Calculated properties

r2SCAN+rVV10 gives a Rh(100) (Fm-3m)/KLaO<sub>2</sub>(10-14) (R-3m) stack (remark: this method failed a lab check: work of separation) a separation work of 1.19 J/m^2.
r2SCAN gives MoPt<sub>6</sub>Ag [P4/mmm] a magnitude of m<sub>s</sub>(Mo) with SOC of 0.19 μB.
PBEsol predicts that NbMo [Cmmm] has a mean density of states in a window of roughly ±0.2 eV centred on E<sub>F</sub> of 0.600 states/eV per atom, a ⟨v<sub>F</sub>⟩ of 7.860 10⁵ m/s and a ΔE (vs. Imm2 phase) of 15.87 meV per atom.
an optimally tuned hybrid (PBE-based, with a spin-orbit correction) predicts that InGeTe<sub>3</sub> [P-31m] has a calculated lowest direct band gap minus fundamental band gap from the optimally tuned hybrid of 0.19 eV.
PBEsol predicts that Ti<sub>6</sub>PtAl<sub>2</sub> [P-62m] has a mean density of states in a window of roughly ±0.2 eV centred on E<sub>F</sub> of 1.022 states/eV per atom, a G<sub>Hill</sub> of 61.06 GPa, a modulus of elasticity (Hill average) of 158.8 GPa, an elastic stiffness c11 of 220.5 GPa, an elastic stiffness c12 of 115.8 GPa and an elastic stiffness c13 of 81.60 GPa.
HSE06 + spin-orbit coupling gives the Ge<sub>0.9375</sub>Si<sub>0.0625</sub>/MgS heterojunction grown on GaAs(110) a valence band offset of Ge0.9375Si0.0625 with respect to MgS of 3.259 eV, a calculated band gap of Ge0.9375Si0.0625 of 0.736 eV and a calculated band gap of MgS of 4.532 eV.
r2SCAN+rVV10 gives a-Zr<sub>0.7</sub>La<sub>0.3</sub>O<sub>1.85</sub> (remark: a learned potential made the glass) an average Born dynamical charge of lanthanum of 4.29 e, an average Born dynamical charge of oxygen of -2.62 e and an average Born dynamical charge of zirconium of 5.08 e.
r2SCAN+rVV10 shifted to the HSE06 gap predicts that K<sub>2</sub>NaErCl<sub>6</sub> [P2<sub>1</sub>/c] (remark: 4f levels left out) has a direct absorption onset at α = 1 μm⁻¹ of 7.13 eV, a calculated onset–gap separation (E<sub>onset</sub> − E<sub>gap</sub>) of 0.03 eV, a direct absorption onset at α = 10 μm⁻¹ of 7.20 eV, a direct optical absorption coefficient α at λ = 589 nm of 0.00 per μm and an ideal solar cell efficiency η (thickness L = 0.5 μm, direct absorption) of 0.0 %.
r2SCAN+U gives CuMnAu<sub>2</sub>O<sub>6</sub> [C2/c] an energy above hull (E<sub>hull</sub>) of 133 meV per atom, a volumetric mass density of 8.78 g/cm³ and a heat of formation with spin-orbit effects included of -0.717 eV/atom.
PBEsol on HSE06 bands + spin-orbit coupling gives holes in HgO [P3221] a carrier drift mobility (300 K) of 7.3 cm² V⁻¹ s⁻¹, a weighted mobility (T = 300 K) of 53 cm² V⁻¹ s⁻¹, a diffusion coefficient D at 300 K of 0.19 cm²/s, a carrier momentum relaxation time τ<sub>m</sub> at T = 300 K of 7.1 fs, an acoustic-phonon resistivity share ρ<sub>ac</sub>/ρ to the nearest 5% of 0.00 and a conductivity mass (300 K) of 1.7 m_0.
r2SCAN+rVV10 predicts that Sn3TeSe6 [P21/m] has an average Bader volume of Sn of 22.4 Å^3, an average Bader volume of Te of 25.6 Å^3 and an average Bader volume of Se of 31.1 Å^3.
r2SCAN+U gives Zn2CoWO6 [R3] (at 300 K) a frequency at 50% cumulative lattice thermal conductivity of 56 cm^-1 and a frequency at 90% cumulative lattice thermal conductivity of 250 cm^-1.
PBEsol gives LaNi<sub>4</sub>Zn<sub>2</sub> [I4/mmm] a lowest optical-branch frequency at the BZ center (negative for an imaginary mode) of 94.31 cm^-1, a phonon-limited basal-plane resistivity at 300 K of 21.02 μΩ·cm, a c-axis ρ<sub>e</sub>-ph at 300 K of 49.41 μΩ·cm, an electron-phonon coupling constant λ of 0.300 and a 300 K electron mean free path of 5.489 nm.
HSE06 gives LiGeNbO<sub>5</sub> [Pnma] an electronic dielectric constant of 3.53, a refraction index of 1.88, an optical birefringence of 0.087, a R (below E<sub>g</sub>) of 0.093 and an electronic dipole polarizability of 10.7 Å³ per formula unit. Measurements on it find an electronic permittivity of 4.38 (single crystal, along a, polarized IR reflectance).
r2SCAN+D3(BJ) predicts that C<sub>5</sub>H<sub>10</sub>N<sub>2</sub>Te<sub>2</sub> [C2/c] (pressure: 6 GPa) has a longest Te bond length in the first coordination shell of 2.216 Å and a (V − V<sub>0</sub>)/V<sub>0</sub> of -20.45 %.
r2SCAN + spin-orbit coupling predicts that conduction-band electrons in Zr(SO<sub>4</sub>)<sub>2</sub> (zirconium(IV) sulfate) [Pnma] has a Seebeck coefficient S at T = 300 K and doping concentration 1e+18 cm⁻³ of -676 uV/K, a Seebeck coefficient S at T = 300 K and doping concentration 1e+19 cm⁻³ of -478 uV/K, a Seebeck coefficient S at T = 300 K and doping concentration 1e+20 cm⁻³ of -280 uV/K and a Seebeck coefficient S at T = 300 K and doping concentration 1e+21 cm⁻³ of -91 uV/K.
r2SCAN+rVV10 gives Ba<sub>2</sub>SrNpS<sub>6</sub> [P2<sub>1</sub>/c] an energy above hull (E<sub>hull</sub>) of 98 meV per atom, an E<sub>coh</sub> per atom of 4.97 eV/atom, a volumetric mass density of 4.63 g/cm³ and a heat of formation with spin-orbit effects included of -2.010 eV/atom.
r2SCAN gives Cu<sub>4</sub>CdZnO<sub>8</sub> [I-4m2] a volume of 11.8 Å^3/atom.
HSE06 + spin-orbit coupling gives positive charge carriers (holes) in K<sub>2</sub>PtBr<sub>4</sub> (potassium tetrabromoplatinate) [P4/mmm] a peak τ-scaled power factor σS²/τ at 300 K of 5.8 ×10¹⁰ W/(m K² s), a peak τ-scaled power factor σS²/τ at 600 K of 11 ×10¹⁰ W/(m K² s) and a peak τ-scaled power factor σS²/τ at 900 K of 12 ×10¹⁰ W/(m K² s).
r2SCAN predicts that M-terbium tantalate has a highest infrared-active longitudinal optical mode frequency of 834 cm^-1.
PBEsol gives MgZn4S5 [I-4] a lowest optical-branch frequency at the BZ center (negative for an imaginary mode) of 93.25 cm^-1, an average high-frequency dielectric constant of 5.639, a static refractive index n(0) averaged over directions of 2.375 and a refractive index difference n<sub>e</sub> − n<sub>o</sub> of -0.002.
r2SCAN + spin-orbit coupling predicts that Tl<sub>3</sub>Bi<sub>2</sub>CrSe<sub>6</sub> [C2/m] has a magnetization due to electron spin of 0.11 T.
r2SCAN shifted to the HSE06 gap gives Sr<sub>2</sub>MgH<sub>6</sub> [P-3m1] a RI (long-wavelength limit) of 2.01, an electronic dielectric constant of 4.05, an index of refraction at 589 nm of 2.09, a long-wavelength refractive-index anisotropy of 0.022, a birefringence value (Δn) at λ = 589 nm of 0.030 and a V<sub>d</sub> of 19.
r2SCAN gives Zn<sub>5</sub>SeS<sub>4</sub> [I-4m2] a calculated E<sub>g</sub> (direct) of 2.43 eV.